First-principles data

At the HSE06+SOC level, holes in monoclinic Sr5Si2N6 (C2/c, #15) shows a S (600 K, doping 1e+18 cm⁻³) of 651 μV K⁻¹, a S (600 K, doping 1e+19 cm⁻³) of 453 μV K⁻¹, a S (600 K, doping 1e+20 cm⁻³) of 259 μV K⁻¹ and a S (600 K, doping 1e+21 cm⁻³) of 95 μV K⁻¹.

According to HSE06, a random alloy of Pb0.622Zn0.378Se (Fm-3m, #225) (remark: The cell didn't keep the structure that is given, since its atoms moved up to 1.2 Å from their sites, so its values are those of a distorted form) has a calculated band gap Eg of 1.72 eV.

According to rVV10, a sheet of Sn2Mo2S5Se3 (Cm) (1 layer) has a cleaving energy of 0.42 J/m^2.

According to r²SCAN+rVV10, tetragonal MnYB (P4/nmm, #129) has a G-modulus of 54.6 GPa, a Young's modulus E of 133 GPa, a Poisson ratio (ν) of 0.22, a ρ_calc of 5.17 g/cm3, a K of 78.4 GPa and a universal anisotropy factor AU of 0.36.

At the r2SCAN level, orthorhombic LuMgNO (Pmc2_1, #26) (on the lattice of MgLaNO) shows a softest optical mode frequency at q = 0 (negative if unstable) of 92.95 1/cm, a one-third of the trace of the high-frequency dielectric tensor of 4.509 and a static refractive index n(0) averaged over directions of 2.123.

At the r2SCAN level, BaNpTiO6 (P-31c) shows an E above hull of 44 meV/atom, a cohesive energy of the solid of 6.38 eV/atom, a ρ_calc of 5.94 g/cm3 and a ΔHf (incl. SOC) of -3.289 eV/atom.

According to PBEsol, Ba2BiSbO6 (R-3) (+2% biaxial strain in the (0001) plane) has an average volume per atom of 15.9 A^3/atom. Measurements on unstrained Ba2BiSbO6 (R-3) find a volume of 15.66 Å³/atom (diffraction).

At the r²SCAN+rVV10 with HSE06 band edges level, Fm-3m K2Te(110) on P-4m2 Si3Ge(112) [diamond structure (110)] shows a barrier height for holes going from K2Te to Si3Ge of -1.58 eV and a barrier height for electrons going from Si3Ge to K2Te of 0.37 eV.

According to r²SCAN, corrected for spin-orbit coupling, tetragonal Au2Hf (I4/mmm, #139) has a heat of formation of -0.63 eV/atom.

At the HSE06 level, a pair made of an O-on-As substitution and a Si-on-Ga substitution in gallium monoarsenide shows a metastable E(+/2+) - E_VBM of 0.87 eV, a metastable E_CBM - E(+/2+) of 0.48 eV, a metastable E(0/+) - E_VBM of 0.33 eV and a metastable E_CBM - E(0/+) of 1.02 eV.

At the r2SCAN level, orthorhombic Ga3CaSr (Cmcm, #63) shows an interband imaginary permittivity ε″ at 0.5 eV of 37, an interband imaginary permittivity ε″ at 0.75 eV of 21, an interband imaginary permittivity ε″ at 1 eV of 9.7, an interband imaginary permittivity ε″ at 1.25 eV of 19, an interband imaginary permittivity ε″ at 1.5 eV of 19 and an interband imaginary permittivity ε″ at 2 eV of 18.

At the r²SCAN+SOC level, monoclinic AuRbBr3 (C2/m, #12) (remark: The undoped crystal's own electrons and holes change the coefficient by 10 μV/K or more up to 10¹⁹ per cm³ at 600 K and up to 10²⁰ at 900 K, and the second set's often at heavier doping and lower temperature too. Those values, of which some even have their sign reversed, hang on the gap, and on giving electrons and holes the same relaxation time. r2SCAN usually makes a gap too narrow. HSE06 gives these bands a gap of 0.76 eV) shows an intrinsic Seebeck coefficient along the least conductive principal axis at 300 K of 854 μV K⁻¹, an intrinsic Seebeck coefficient along the least conductive principal axis at 600 K of 562 μV K⁻¹ and an intrinsic Seebeck coefficient along the least conductive principal axis at 900 K of 445 μV K⁻¹.

At the r2SCAN level, monoclinic GaNiMg4 (C2/c, #15) shows a main component Vzz of the EFG tensor at Ni of -4.47 ×10²¹ V/m², an EFG asymmetry parameter η at the Ni site of 0.15, an unsigned quadrupole coupling constant (QCC) of Ni of 17.5 MHz, a highest-frequency Ni NQR line of 8.79 MHz, a main component Vzz of the EFG tensor at Ga of 3.42 ×10²¹ V/m² and an EFG asymmetry parameter η at the Ga site of 0.56.

According to HSE06, a Si-on-O substitution in O0.7143Ta0.2857 glass (mean over sites) (remark: this method failed its lab check; a learned potential made the glass; only 3 of 6 sites gave a value) has a defect U_eff, charge state +1 of -0.21 eV.

At the r2SCAN level, orthorhombic Mn3NbHf2 (Amm2, #38) shows a net magnetic moment μ of 0.00 Bohr magnetons per atom.

According to r2SCAN, hexagonal CeBaN2 (P6_3/mmc, #194) (remark: without LO-TO splitting) has an ω_max(Γ) of 493 1/cm.

At the r2SCAN level, orthorhombic Ti2Cd3O7 (Cmc2_1, #36) shows an a-axis lattice thermal conductivity at 300 K (r2SCAN, phonon BTE) of 2.46 W/m·K, a r2SCAN lattice thermal conductivity κL in the b direction at 300 K from the phonon Boltzmann equation of 2.59 W/m·K, a c-axis κ_lat at 300 K from first-principles Boltzmann transport (r²SCAN) of 2.56 W/m·K, a phonon mean free path at which the normalized cumulative κL reaches 0.5 (BTE with r2SCAN, T = 300 K) of 28.2 nm, an isotope-pure κph at T = 300 K, averaged over directions (BTE, r2SCAN) of 2.54 W/m·K and a four-phonon scattering fraction for heat-carrying modes at 300 K from the Boltzmann transport equation with r2SCAN of 12.8 %.

According to r2SCAN, the W 4f core level of cubic W7Ta (Im-3m, #229) (reference: tungsten, in space group 229) has a core-level binding energy referenced to the Fermi level of 31.28 eV, a binding energy shift ΔEB of -0.12 eV, a ΔBE (initial-state contribution) of -0.12 eV and a screening contribution to ΔEB of 0.00 eV.

At the r²SCAN+rVV10 with HSE06 band edges level, a Cl-on-Se substitution in trigonal GaAgP2Se6 (P-31c, #163) (in the growth that favours it most) (remark: further charges may be stable) shows a formation energy for EF in the middle of the band gap of 0.84 eV.

According to PBEsol, NiAs-type niobium(II) sulfide (+1% uniaxial strain along [1-100]) has a DOS within ~0.2 eV of EF of 0.650 states/eV per atom, an average vF of 5.215 10⁵ m/s, an E_strain of 0.660 meV/atom and a σ (uniaxial, tension positive) of 1.602 GPa.

According to r²SCAN shifted to the HSE06 gap, tetragonal TcNaRbO4 (I-4, #82) has a calculated absorption onset relative to the band gap of 0.23 eV, a linear absorption coefficient (direct transitions, 589 nm) of 0.00 per μm and an ideal PCE at 0.5 μm absorber thickness (direct transitions only) of 3.7 %.

According to r2SCAN, hexagonal Zn6Hf2Sc (P6/mmm, #191) has a calculated band gap Eg of 0.00 eV.

At the r²SCAN+rVV10 level, WSe2(0001) [P6_3/mmc] covered by Hf2S(0001) [P6_3/mmc] shows a shortest interatomic distance across the interface of 2.71 Å and an interface dipole potential step ΔV of 0.35 eV.

At the r2SCAN level, tetragonal Al2IrRhCo2Mn2 (P-4m2, #115) shows a volume magnetization μ0M of 0.97 T and a spin polarization at the Fermi level of 47 %.

At the r²SCAN+rVV10 level, orthorhombic ScAgSrTe2Se (Cmcm, #63) shows a bulk modulus divided by modulus of rigidity of 1.85, a longitudinal elastic wave velocity (vl) of 3.79 km s⁻¹, a transverse wave speed cT of 2.12 km s⁻¹, an average elastic wave velocity vm of 2.36 km s⁻¹, a Debye characteristic temperature of 235 K and a κ_min of 0.50 W/m·K.

At the r²SCAN+rVV10 level, monoclinic Cd3Se2S (Cc, #9) (at 300 K) shows an a-axis κph within one 100 nm crystallite of 2.4 W/m·K, an intragranular κ_lat along the b axis (grain size 100 nm) of 2.2 W/m·K and a c-axis κph within one 100 nm crystallite of 2.4 W/m·K.

According to r²SCAN+D4, tetragonal bismuth copper oxysulfide (P4/nmm, #129) has a ρ_calc of 8.41 g/cm3 and an energy relative to competing phases of -30 meV/atom.

At the r2SCAN level, cubic Rh4Ba3Ge4 (I-43m, #217) shows a reflectance trough wavelength of 580 nm and a reflectivity at the dip of 42 %.

At the r2SCAN level, monoclinic YAgRb2F6 (P2_1/c, #14) shows an electron mass 2° off the ab-plane normal of 0.58 m_e and a me* perpendicular to that axis of 0.59 m_e.

According to r²SCAN+rVV10, the Rh(111)/single-layer InSe contact has an unrelaxed work of adhesion of 1.20 J/m^2, a sheet-to-surface distance of 2.26 Å, a contact work function of 5.24 eV and a VL shift on addition of the two-dimensional layer of -0.623 eV.

According to r2SCAN, orthorhombic Sn3Ag2Ca2 (Cmcm, #63) has a Ca 3d partial density of states at the Fermi level per eV per Ca atom of 0.34, an Ag 4d partial density of states at the Fermi level per eV per Ag atom of 0.071, a Sn 5s partial density of states at the Fermi level per eV per Sn atom of 0.025 and a Sn 5p partial density of states at the Fermi level per eV per Sn atom of 0.47.

At the r2SCAN level, the (100) surface of HfSnO4 (Cmmm) (ending in O over HfSnO2) shows a surface energy γ of 1.21 J/m^2.